First-principles data

Calculations on elemental tantalum (Ta) (No. 229) with PBEsol + SOC yield a root mean square Fermi speed of 0.64 ×10⁶ m/s, a coupling weighted logarithmic mean phonon energy of 12 meV, a coupling weighted root mean square phonon energy of 14 meV, a lambda times mean square phonon energy of 180 meV², a phonon energy below which half of lambda lies of 13 meV and a highest phonon energy of 21 meV.

Calculations on a F atom occupying a S lattice site (F_S) in cooperite (platinous sulfide) (at the chemical potential limit most favorable to the defect) with r2SCAN with HSE06 band edges yield a formation energy with Fermi level at valence band top (charge +1) of 0.47 eV and a formation energy with Fermi level at valence band top (charge 0) of 1.92 eV.

Calculations on Hf3Tc2In (P4/mmm) with r2SCAN yield a calculated band gap with spin-orbit coupling of 0.00 eV.

Calculations on the (321) facet of cadmium diarsenide (CdAs₂) (No. 98) with r2SCAN+rVV10 yield a surface energy of 0.70 J/m2.

Calculations on Ba3Ca4 (I4/mmm) with r2SCAN yield a magnetisation of 0.006 T.

Calculations on Sr₂RuGa (No. 160) with r2SCAN+rVV10 yield a shear modulus of 11.1 GPa, a Young's modulus of 29.7 GPa, a Poisson ratio of 0.34, a density of 4.46 g/cm³, a hydrostatic bulk modulus of 25.3 GPa and a universal anisotropy index of 4.0.

Calculations on Fddd BaAu₂P₄(001) on I222 Ag₂BaSnSe₄(010) with r2SCAN+rVV10 yield a work of separation of 0.529 J/m², a shortest distance across of 2.46 Å and an interface dipole of -0.393 eV.

With HSE06, we obtain for Ba2Bi2O5 (P21/m) a net magnetic moment of 0.00 μB/atom.

With r2SCAN+U, we obtain for Mn₂(PO₄)(P₂O₇) (No. 2) a mean electron effective mass of 3.00 m_e.

Calculations on LaLuO3 (Pnma) with HSE06 yield a calculated least direct gap of 6.33 eV. When it is measured, the optical gap is 5.6 eV (at an unstated temperature, on a single crystal).

Calculations on Ba3Sc2PuO9 (P-3m1) with HSE06 yield a calculated least direct gap of 2.61 eV.

Calculations on Y4Ga6Al7 (Im-3m) with r2SCAN yield a formation energy of -0.49 eV/atom.